Computed values

[PBEsol] L12 ZrIr3 (Pm-3m): lowest optical phonon at the zone centre (negative if imaginary) = 142.5 cm⁻¹, mean linear thermal expansion coefficient at 300 K = 6.567 10⁻⁶/K, mean Grüneisen parameter at 300 K = 2.217, heat capacity at constant pressure at 300 K = 98.32 J/(mol K), entropy at 298.15 K = 137.88 J/(mol K)
[PBEsol] PtCoO2 (R-3m): lowest optical phonon at the zone centre (negative if imaginary) = 160.9 cm⁻¹, mean linear thermal expansion coefficient at 300 K = 5.481 10⁻⁶/K, thermal expansion coefficient across the c axis at 300 K = 6.239 10⁻⁶/K, thermal expansion coefficient along the c axis at 300 K = 3.965 10⁻⁶/K, mean Grüneisen parameter at 300 K = 1.462, heat capacity at constant pressure at 300 K = 71.56 J/(mol K)
[PET-OMAD-S (machine-learned potential)] rhombohedral AlGa₅N₆ (R3): lowest optical phonon at the zone centre (negative if imaginary) = 139.0 cm⁻¹, mean linear thermal expansion coefficient at 300 K = 3.931 10⁻⁶/K, mean Grüneisen parameter at 300 K = 0.839, heat capacity at constant pressure at 300 K = 210.8 J/(mol K), entropy at 298.15 K = 188.3 J/(mol K)
[PET-OMAD-S (machine-learned potential)] 4H-silicon carbide (SiC), at a pressure of 5 GPa: lowest optical phonon at the zone centre (negative if imaginary) = 185.1 cm⁻¹, mean linear thermal expansion coefficient at 300 K = 1.962 10⁻⁶/K, thermal expansion coefficient across the c axis at 300 K = 1.599 10⁻⁶/K, thermal expansion coefficient along the c axis at 300 K = 2.688 10⁻⁶/K, mean Grüneisen parameter at 300 K = 0.624, heat capacity at constant pressure at 300 K = 26.82 J/(mol K) [experimental value: SiC (4H, P63mc) at ambient pressure: linear thermal expansion coefficient = 4 10⁻⁶/K, linear thermal expansion coefficient = 4.2 10⁻⁶/K (in the basal plane), linear thermal expansion coefficient = 4.68 10⁻⁶/K (along c), heat capacity = 27.6 J/(mol K) (298 K); SiC (phase not stated) at ambient pressure: Grüneisen parameter = 0.76 (high-temperature value, thermal expansion)]
[r²SCAN] scheelite-type barium tungstate (BaWO4) (I4₁/a), input structure in space group I41/a: lowest optical phonon at the zone centre (negative if imaginary) = 61.49 cm⁻¹, mean linear thermal expansion coefficient at 300 K = 11.51 10⁻⁶/K, mean Grüneisen parameter at 300 K = 1.142, heat capacity at constant pressure at 300 K = 117.42 J/(mol K), entropy at 298.15 K = 153.84 J/(mol K) [experimental value: linear thermal expansion coefficient = 18.35 10⁻⁶/K (scheelite, along c, 303 K, X-ray powder diffraction), heat capacity = 133.8 J/(mol K) (298 K), standard entropy = 154.1 J/(mol K) (298 K)]
[PBEsol] cubic Nb₂CrCu (Fm3̄m): lowest optical phonon at the zone centre (negative if imaginary) = 176.3 cm⁻¹, mean linear thermal expansion coefficient at 300 K = 7.556 10⁻⁶/K, mean Grüneisen parameter at 300 K = 1.683, heat capacity at constant pressure at 300 K = 97.36 J/(mol K), entropy at 298.15 K = 133.48 J/(mol K)
[PBEsol] rhombohedral PdNiSi₄ (R3̄m): lowest optical phonon at the zone centre (negative if imaginary) = 70.08 cm⁻¹, mean linear thermal expansion coefficient at 300 K = 9.024 10⁻⁶/K, mean Grüneisen parameter at 300 K = 1.577, heat capacity at constant pressure at 300 K = 135.48 J/(mol K), entropy at 298.15 K = 158.82 J/(mol K)
[PBEsol] Al3P2Sb (Imm2): lowest optical phonon at the zone centre (negative if imaginary) = 81.75 cm⁻¹, mean linear thermal expansion coefficient at 300 K = 3.196 10⁻⁶/K, mean Grüneisen parameter at 300 K = 0.455, heat capacity at constant pressure at 300 K = 128.94 J/(mol K), entropy at 298.15 K = 152.46 J/(mol K)
[PET-OMAD-S (machine-learned potential)] orthorhombic ordered Sn₀.₂₅Ge₀.₇₅O₂ (Cmmm): lowest optical phonon at the zone centre (negative if imaginary) = 105.9 cm⁻¹, mean linear thermal expansion coefficient at 300 K = 5.614 10⁻⁶/K, mean Grüneisen parameter at 300 K = 1.176, heat capacity at constant pressure at 300 K = 54.06 J/(mol K), entropy at 298.15 K = 46.68 J/(mol K)
[r²SCAN] MgMoN2 (P63/mmc), at 3 GPa: lowest optical phonon at the zone centre (negative if imaginary) = 127.6 cm⁻¹, mean linear thermal expansion coefficient at 300 K = 5.059 10⁻⁶/K, thermal expansion coefficient across the c axis at 300 K = 4.846 10⁻⁶/K, thermal expansion coefficient along the c axis at 300 K = 5.484 10⁻⁶/K, mean Grüneisen parameter at 300 K = 1.463, heat capacity at constant pressure at 300 K = 66.96 J/(mol K)
[PBEsol] cubic Bi₂Ir (Fm3̄m): lowest optical phonon at the zone centre (negative if imaginary) = 116.1 cm⁻¹, mean linear thermal expansion coefficient at 300 K = 10.88 10⁻⁶/K, mean Grüneisen parameter at 300 K = 2.184, heat capacity at constant pressure at 300 K = 76.20 J/(mol K), entropy at 298.15 K = 140.10 J/(mol K)
[PET-OMAD-S (machine-learned potential)] KTaO3 (Pm-3m), started as Pm-3m: lowest optical phonon at the zone centre (negative if imaginary) = 107.6 cm⁻¹, mean linear thermal expansion coefficient at 300 K = 6.920 10⁻⁶/K, mean Grüneisen parameter at 300 K = 1.504, heat capacity at constant pressure at 300 K = 102.50 J/(mol K), entropy at 298.15 K = 111.90 J/(mol K) [experimental value: linear thermal expansion coefficient = 6.7 10⁻⁶/K (cubic perovskite, single crystal), Grüneisen parameter = 1.3 (perovskite, single crystal, 298 K), heat capacity = 100 J/(mol K) (powder, 303.15 K, differential scanning calorimetry)]
[PBEsol] tetragonal Li₂ZnSnS₄ (I4̄2m): lowest optical phonon at the zone centre (negative if imaginary) = 90.21 cm⁻¹, mean electronic relative permittivity = 5.288, mean linear thermal expansion coefficient at 300 K = 8.659 10⁻⁶/K, mean Grüneisen parameter at 300 K = 0.664, heat capacity at constant pressure at 300 K = 175.60 J/(mol K), entropy at 298.15 K = 219.76 J/(mol K)
[PBEsol] trigonal ScAl₅N₆ (P31m): lowest optical phonon at the zone centre (negative if imaginary) = 222.2 cm⁻¹, mean electronic relative permittivity = 5.040, mean linear thermal expansion coefficient at 300 K = 3.127 10⁻⁶/K, mean Grüneisen parameter at 300 K = 0.736, heat capacity at constant pressure at 300 K = 191.8 J/(mol K), entropy at 298.15 K = 137.2 J/(mol K)
[r²SCAN] rhombohedral Zr₂AlN (R3̄m): lowest optical phonon at the zone centre (negative if imaginary) = 134.5 cm⁻¹, mean linear thermal expansion coefficient at 300 K = 7.788 10⁻⁶/K, mean Grüneisen parameter at 300 K = 1.548, heat capacity at constant pressure at 300 K = 87.32 J/(mol K), entropy at 298.15 K = 97.88 J/(mol K)
[PET-OMAD-S (machine-learned potential)] monoclinic InGaAlAs₃ (Cm): lowest optical phonon at the zone centre (negative if imaginary) = 55.46 cm⁻¹, mean linear thermal expansion coefficient at 300 K = 4.523 10⁻⁶/K, mean Grüneisen parameter at 300 K = 0.525, heat capacity at constant pressure at 300 K = 139.08 J/(mol K), entropy at 298.15 K = 207.66 J/(mol K)